Mg₃N₂ (P6₃/mmc, #194) / GGA-PBEsol / lowest optical phonon at the zone centre (negative if imaginary) 138.0 cm⁻¹ / mean lattice thermal conductivity at 300 K 10.47 W/(m K) / lattice thermal conductivity across the c axis at 300 K 9.050 W/(m K) / lattice thermal conductivity along the c axis at 300 K 13.31 W/(m K) / mean lattice thermal conductivity at 300 K with a single isotope of each element 10.67 W/(m K)
TiNbCo₄ (F4̄3m, #216) / r²SCAN / bulk modulus 197 GPa
Ba2CaAuO6 (Fm-3m) / r²SCAN / absorption of a small sphere in water (400 to 700 nm) 1.2 μm²/μm³ / absorption of a small sphere in water (700 to 1350 nm) 5.2 μm²/μm³
La2RhIrGe4 (Amm2) / r²SCAN / nearest neighbours (Ir–Ge) 2.41 Å / nearest neighbours (Rh–Ge) 2.41 Å / nearest neighbours (La–Ge) 3.27 Å
YAgNi (Imma, #74) / MACE-MPA-0 (machine-learned potential) / energy of formation -0.22 eV per atom
4H-SiC, Mg–O complex (Mg_{Si}–O_{C}) / HSE06 / binding energy (positive if they attract) (Fermi level at the valence band's top) 1.71 eV / binding energy (positive if they attract) (Fermi level at mid-gap) 3.56 eV / binding energy (positive if they attract) (Fermi level at the conduction band's bottom) 1.84 eV / binding energy (positive if they attract) (between neutral defects) 6.17 eV
La2AgZn (Fm-3m) / r²SCAN / shear modulus 18.1 GPa / Young's modulus 48.7 GPa / Poisson ratio 0.34 / density 6.86 g/cm³ / hydrostatic bulk modulus 52.0 GPa / universal anisotropy index 1.4
rhombohedral BaTiO₃, Cr in an interstitial position / r²SCAN with HSE06 band edges (remark: further charges may be stable) / transition level below conduction band (+6/+5) 3.42 eV / transition level below conduction band (+5/+4) 3.08 eV / transition level above valence band (+4/+3) 1.06 eV / transition level below conduction band (+4/+3) 2.90 eV
Rh₂WO₆ (P321, #150) / r²SCANh / energy of formation -1.53 eV per atom
WMoRuCo₅ (C2, #5) / r²SCAN / energy of formation 0.11 eV per atom
Na₅PuO₆ (C2/m, #12) / r²SCAN / rms displacement along one axis at 0 K (Na) 0.065 Å / rms displacement along one axis at 0 K (Pu) 0.027 Å / rms displacement along one axis at 0 K (O) 0.058 Å
Y₅Co₂Au₂ (P1̄, #2) / r²SCAN / nearest neighbours (Co–Co) 2.17 Å / nearest neighbours (Y–Co) 2.87 Å / nearest neighbours (Y–Au) 2.93 Å
Ru₅GaAl₄ (P4/mmm, #123) / r²SCAN / electrons per atom (filled shells, Al 3p) 2.0 / band centre from the Fermi level (filled shells, Al 3p) -3.70 eV
Sc2AlN3 (Immm), at 5 GPa / GW (G₀W₀@HSE06) / computed smallest direct gap 3.130 eV
HfTi₅Ru₆ (Immm, #71) / r²SCAN / absorption of a small sphere in water (400 to 700 nm) 6.8 μm²/μm³ / absorption of a small sphere in water (700 to 1350 nm) 3.0 μm²/μm³
MgHgCd₂S₄ (I4̄2m, #121) / r²SCAN / powder d 14.7 pm/V / largest d with pump and harmonic polarised alike 20.1 pm/V / Miller ratio 0.163 pm/V
AgRhS₂ (R3m, #160) / r²SCAN+rVV10 / computed least direct gap 0.97 eV
Ba₂PbF₈ (Cm, #8) / HSE06 / computed band gap 4.37 eV
infinite-layer SrCuO2 (P4/mmm), -1.6% biaxial strain in the (001) plane / HSE06 / lowest optical phonon at the zone centre (negative if imaginary) 156.6 cm⁻¹
Ba₂YInTe₅ (Cmc2₁, #36) / r²SCAN+rVV10 / volume 36.2 Å³ per atom [lab value: volume = 35.49 Å³/atom (153 K, diffraction)]
Cs₂ZnGe₃S₈ (P2₁/c, #14) / r²SCAN (remark: it relaxed far from the starting structure) / computed least direct gap 2.56 eV
Mg₂NiAu (P4/mmm, #123) / r²SCAN / permittivity at 633 nm (ε1) -11 / permittivity at 633 nm (ε2) 17
TiB (Cmcm, #63) / r²SCAN / colour CIELAB (L*) 72 / colour CIELAB (a*) 5 / colour CIELAB (b*) 1 / colour CIELAB (C*) 5
Cd₅OS₄ (I4̄m2, #119), Co on the Cd site, Wyckoff position 4e (0, 0, 0.22), at the chemical potential limit most favorable to the defect / r²SCAN with HSE06 band edges (remark: further charges may be stable) / formation energy with Fermi level at valence band top (charge +3) 0.39 eV / formation energy with Fermi level at valence band top (charge +2) -0.49 eV / formation energy with Fermi level at valence band top (charge +1) -0.51 eV / formation energy with Fermi level at valence band top (charge 0) 0.45 eV